Calculated properties

We ran PBEsol+DMFT on WCo3 intermetallic in Pm-3n, no. 223 and found that its electronic specific heat coefficient is 42.44 mJ/(mol K²).

When NiGaSn intermetallic in F-43m, no. 216 is calculated with r2SCAN, quasi-harmonic to first order, at constant pressure, with the electrons' part, if any, the CP (r²SCAN, T = 300 K) is 74.1 J/(mol K).

We ran r2SCAN on post-perovskite MgGeO3 in Cmcm and found that its frequency of the lowest Γ-point optical mode (negative values denote imaginary frequencies) is 127.2 cm-1, its average linear CTE at 300 K is 11.76 ppm/K, its heat-capacity-weighted average of the mode Grüneisen parameters at 300 K is 2.046, its heat capacity at 300 K under constant pressure is 91.65 J/(mol K) and its entropy (298.15 K) is 76.05 J/(mol K). Experimentally, MgGeO3 (R-3) has a linear thermal expansion coefficient of 7.77 10⁻⁶/K (333 K, X-ray powder diffraction). Experimentally, MgGeO3 (phase not stated) has a standard entropy of 70.5 J/(mol K) (298 K).

We ran r2SCAN on VFe11Si4 (vanadium iron silicide) in R-3m, no. 166 and found that its E above hull is 17 meV atom⁻¹, its cohesive energy Ec is 4.90 eV atom⁻¹, its density of states at the Fermi level is 0.57 per eV per atom, its band value of the electronic specific heat coefficient is 21.6 mJ/(mol K²) and its theoretical density is 7.28 g/cm^3.

We ran PBEsol+DMFT on the (0001) facet of Nb3C2 (niobium carbide) in R-3c, no. 167 (10.0 Å thick) and found that its electronic specific heat coefficient is 8.310 mJ/(mol K²).

When Ba2Sr2BiSbO in I4mm, no. 107 is calculated with r2SCAN+rVV10, the CV,m at 50 K is 91.0 J/(mol K), the CV,m at 100 K is 137.2 J/(mol K), the CV,m at 200 K is 162.4 J/(mol K), the CV,m at 298 K is 168.7 J/(mol K), the CV,m at 600 K is 172.9 J/(mol K) and the CV,m at 1000 K is 174.3 J/(mol K).

We ran r2SCAN+rVV10 on ordered Mg0.5Hg0.5Se in P3m1, no. 156 and found that its S_vib at 50 K is 19.2 J/(mol K), its S_vib at 100 K is 38.0 J/(mol K), its S_vib at 200 K is 65.8 J/(mol K), its S_vib at 298 K is 84.0 J/(mol K), its S_vib at 600 K is 118.0 J/(mol K) and its S_vib at 1000 K is 143.2 J/(mol K).

We ran r2SCAN on Ti6NiGe2 (titanium nickel germanide) in P-62m, no. 189 and found that its E above hull is 0.0 meV atom⁻¹, its cohesive energy Ec is 5.04 eV atom⁻¹, its density of states at the Fermi level is 0.59 per eV per atom, its band value of the electronic specific heat coefficient is 12.60 mJ/(mol K²) and its theoretical density is 5.74 g/cm^3.

When BaZnB2O5 in C2, no. 5 is calculated with r2SCAN, the S_vib at 50 K is 18.9 J/(mol K), the S_vib at 100 K is 55.8 J/(mol K), the S_vib at 200 K is 121.5 J/(mol K), the S_vib at 298 K is 173.7 J/(mol K), the S_vib at 600 K is 292.5 J/(mol K) and the S_vib at 1000 K is 395.1 J/(mol K).

When Sc2O2Se in P63/mmc, no. 194 is calculated with r2SCAN, the CV,m at 50 K is 12.0 J/(mol K), the CV,m at 100 K is 42.5 J/(mol K), the CV,m at 200 K is 84.0 J/(mol K), the CV,m at 298 K is 102.5 J/(mol K), the CV,m at 600 K is 118.5 J/(mol K) and the CV,m at 1000 K is 122.5 J/(mol K).

When a-C50Si30H14B6 (2.181 g/cc) is calculated with r2SCAN+rVV10 (remark: a learned potential made the glass), the vibrational entropy at 300 K is 1.073 k_B per atom and the ZPE is 136 meV atom⁻¹.

When kotulskite (palladium monotelluride) (PdTe) in P63/mmc, no. 194 (-1.2% [1-100] uniaxial strain) is calculated with PBEsol+DMFT, the electronic specific heat coefficient is 2.484 mJ/(mol K²). In the lab, PdTe (P63/mmc) shows a Sommerfeld coefficient of 6.3 mJ/(mol K²) (below 10 K, from the heat capacity, on a polycrystal).